DFT results

C5H4N2O3S2 in P-1, #2, P = 1.5 GPa by rVV10 => cell volume per atom 10 A^3/atom; vs measured: C5H4N2O3S2 (P-1) at ambient pressure: volume 11.38 Å³/atom (293 K, diffraction)
IrPt3 in Pm-3m by r²SCAN+rVV10 => cell volume per atom 15 A^3/atom
Zn2SrN2 in P-3m1, #164 by r2SCAN meta-GGA => cell volume per atom 13 A^3/atom
BaCaSi in P4/nmm by optB86b-vdW => cell volume per atom 33 A^3/atom